Simulation summary

In experiments on YAlO3 (Pnma), the bulk modulus is 204 GPa (room-temperature measured value quoted from Poirier). At the LAK level, YAlO<sub>3</sub> (Pnma, orthorhombic) shows an incompressibility of 207 GPa.

According to HSE06, ScP5 (P21/m) has a computed minimum direct band gap of 1.19 eV and a computed band gap with SOC of 0.78 eV.

At the r²SCAN with spin–orbit coupling level, BaMg<sub>2</sub>Pb<sub>2</sub> (P4/nmm, tetragonal) (remark: The undoped crystal's own electrons and holes change the coefficient by 10 μV/K or more up to 10²¹ per cm³ at 300 K, up to 10²¹ at 600 K and up to 10²¹ at 900 K, and the second set's often at heavier doping and lower temperature too. Those values, of which some even have their sign reversed, hang on the overlap, and on giving electrons and holes the same relaxation time. r2SCAN can close a real gap. HSE06 gives these bands no gap) shows a thermopower S (undoped, T = 300 K) of -20 uV/K, a thermopower S (undoped, T = 600 K) of -36 uV/K and a thermopower S (undoped, T = 900 K) of -43 uV/K.

According to PET-OMATPES, in a cluster expansion on structures that the potential relaxed and DFT didn't, NiPdGe (P4/nmm, tetragonal) (pair: Ni Pd) has an order–disorder T<sub>c</sub> (MLIP cluster expansion) of 3320 K, a cluster-expansion antisite content at 1000 K based on a machine-learning force field of 0.8 % and an energy of ordering from the cluster expansion of a machine-learned force field of 131 meV per atom.

At the r2SCAN level, LiZn2AlS4 (Pmn21) shows an incompressibility of 62 GPa.

According to r2SCAN, Cu2SO4 (C2/c) has an elastic stiffness C46 of 3.0 GPa.

At the r²SCAN+rVV10 level, Sr<sub>2</sub>SiSe<sub>4</sub> (Ama2, orthorhombic) (at 300 kelvin) shows a median mean free path of heat-carrying phonons of 7.2 nm, a thermal-conductivity-weighted median phonon group velocity of 1.6 km s⁻¹ and a median lifetime of heat-carrying phonons of 4.6 ps.

At the Boltzmann equation in r²SCAN level, AlBAs<sub>2</sub> (I-42d, tetragonal) (temperature: 300) shows an orientationally averaged κ<sub>lat</sub> at 300 K from r2SCAN of 90.9 W/m·K, a smallest eigenvalue of the κ<sub>L</sub> tensor at 300 K (r2SCAN-BTE) of 81.37 W/m·K, a ratio of maximum to minimum directional lattice thermal conductivity at 300 K from the Boltzmann transport equation with the r2SCAN functional of 1.18, an average phonon linewidth-to-frequency ratio at 300 K from the Boltzmann transport equation with r2SCAN of 0.23 % and a ratio of coherence conductivity κ<sub>c</sub> to total lattice thermal conductivity κ<sub>L</sub> at 300 K (BTE with the r2SCAN functional) of 0.24 %.

At the HSE06 level, Nb<sub>2</sub>Te<sub>9</sub> (P-1, triclinic) shows a computed bandgap energy of 0.94 eV.

At the r²SCAN+rVV10 level, Cd<sub>7</sub>ZnTe<sub>8</sub> (F-43m, cubic) shows a root-mean-square displacement of Cd along one axis at 298 K of 0.158 Å, a root-mean-square displacement of Zn along one axis at 298 K of 0.145 Å and a root-mean-square displacement of Te along one axis at 298 K of 0.135 Å.

According to r2SCAN, Ba<sub>3</sub>RhPd (P2<sub>1</sub>/m, monoclinic) has an average volume per atom of 34.3 A^3/atom.

According to r²SCAN+D4, Y<sub>3</sub>N<sub>2</sub> (R-3m, rhombohedral) has an incompressibility of 102 GPa.

At the r²SCAN with HSE06 band edges level, Mg on Al's site in chalcopyrite AgAlSe2 (I-42d) shows a number of unpaired electrons (q = 0) of 1 and a number of unpaired electrons (q = -1) of 0.00.

According to r2SCAN, ScNi<sub>6</sub>Ga<sub>6</sub> (Immm, orthorhombic) has a density of electronic states at ε<sub>F</sub> of 0.54 per eV per atom.

According to r2SCAN, Fe<sub>5</sub>CoRh<sub>2</sub> (I4/mmm, tetragonal) (biaxially strained by -2.25% in the (001) plane, cell otherwise fixed) has a net magnetic moment μ of 2.31 μB/atom.

According to r²SCAN+rVV10, K<sub>4</sub>La<sub>3</sub>PuS<sub>8</sub> (R-3m, rhombohedral) has an E<sub>hull</sub> of 2 meV per atom, an E<sub>coh</sub> per atom of 4.94 eV/atom, a calculated density of 3.95 g/cm³ and a formation energy per atom including spin-orbit coupling of -2.140 eV/atom.